Simulation summary

As measured, GaP (F-43m) has a = 5.45 Å (cubic, 298 K). Calculations on gallium phosphide with vdW-DF2 yield a unit-cell parameter a of 5.633 Å.
In the lab, unstrained Na2Pd3O4 (orthorhombic, Immm) shows a density of 6.5 g/cm³ (X-ray density, X-ray diffraction). Calculations on Na2Pd3O4 (Immm) (-1% uniaxial strain along [001]) with hybrid DFT (HSE06) yield a unit-cell parameter a of 3.045 Å, a lattice parameter b of 5.448 Å, a lattice constant c of 13.14 Å, a density ρ of 6.539 g/cc, a nearest-neighbor distance averaged over all atoms of 2.102 Å and a shortest Na–X distance (X in the first shell) of 2.350 Å.
With DFT (r2SCAN), we obtain for BaBe2P2 (I4/mmm) a unit-cell parameter a of 3.749 Å, a lattice constant c of 12.87 Å, a density ρ of 3.988 g/cc and a nearest-neighbor distance averaged over all atoms of 2.459 Å.
Calculations on FrKAg2Te2 (P-3m1) with DFT (r2SCAN) yield a unit-cell parameter a of 4.821 Å, a lattice constant c of 10.54 Å, a density ρ of 5.740 g/cc, a nearest-neighbor distance averaged over all atoms of 3.132 Å and an average distance from Ag to its 3 nearest neighbors of 2.784 Å.
With DFT (PBEsol), we obtain for TiVO4 (I41md) a unit-cell parameter a of 6.443 Å, a lattice constant c of 5.803 Å, a density ρ of 4.489 g/cc and a nearest-neighbor distance averaged over all atoms of 1.855 Å.
With DFT (PBEsol), we obtain for BaYAgSSe2 (Cmcm) a unit-cell parameter a of 4.170 Å, a lattice parameter b of 13.81 Å, a lattice constant c of 10.34 Å, a density ρ of 5.848 g/cc, a nearest-neighbor distance averaged over all atoms of 2.682 Å and an average distance from Se to its 3 nearest neighbors of 2.789 Å.
As measured, unstrained Mn3P (I-4) has a = 9.181, c = 4.568 Å (Guinier X-ray powder diffraction) and a density of 6.7 g/cm³. Calculations on Mn3P (I-4) (+0.8% uniaxial strain along [001]) with DFT (PBEsol) yield a unit-cell parameter a of 8.759 Å, a lattice constant c of 4.401 Å, a density ρ of 7.702 g/cc, a nearest-neighbor distance averaged over all atoms of 2.238 Å, a shortest Mn–X distance (X in the first shell) of 2.216 Å and a longest Mn–neighbour distance in the first coordination sphere of 2.800 Å.
Calculations on RbK2Ag3C6 (C2/m) with hybrid DFT (HSE06) yield a unit-cell parameter a of 12.31 Å, a lattice parameter b of 6.234 Å, a lattice constant c of 8.179 Å, a density ρ of 3.008 g/cc, a nearest-neighbor distance averaged over all atoms of 1.910 Å and a lattice parameter β (conventional cell) of 100.3 degrees.
Calculations on Ga4PAs3 (P3m1) with DFT (r2SCAN) yield a unit-cell parameter a of 3.955 Å, a lattice constant c of 13.05 Å, a density ρ of 5.021 g/cc and a nearest-neighbor distance averaged over all atoms of 2.416 Å.
Experimentally, CsCl (Pm-3m) has a = 4.11 Å (CsCl type, 298 K). Calculations on alpha-CsCl (Pm-3m) with optB86b-vdW yield a unit-cell parameter a of 4.089 Å.
Calculations on SnSi8C (R3m) with DFT (r2SCAN) yield a unit-cell parameter a of 3.784 Å, a lattice constant c of 47.00 Å, a density ρ of 3.038 g/cc, a nearest-neighbor distance averaged over all atoms of 2.253 Å, a shortest Sn–X distance (X in the first shell) of 2.484 Å and a longest Sn–neighbour distance in the first coordination sphere of 2.581 Å.
Calculations on Co4Ni3Cu (P2/m) (+2% uniaxial strain along [010]) with DFT (PBEsol) yield a unit-cell parameter a of 4.258 Å, a lattice parameter b of 2.489 Å, a lattice constant c of 8.125 Å, a density ρ of 9.326 g/cc, a nearest-neighbor distance averaged over all atoms of 2.436 Å and a shortest Ni–X distance (X in the first shell) of 2.425 Å.
In experiments on NbCr2 (Fd-3m), a = 6.99 Å. With DFT-LDA, we obtain for C15 NbCr2 a unit-cell parameter a of 6.815 Å.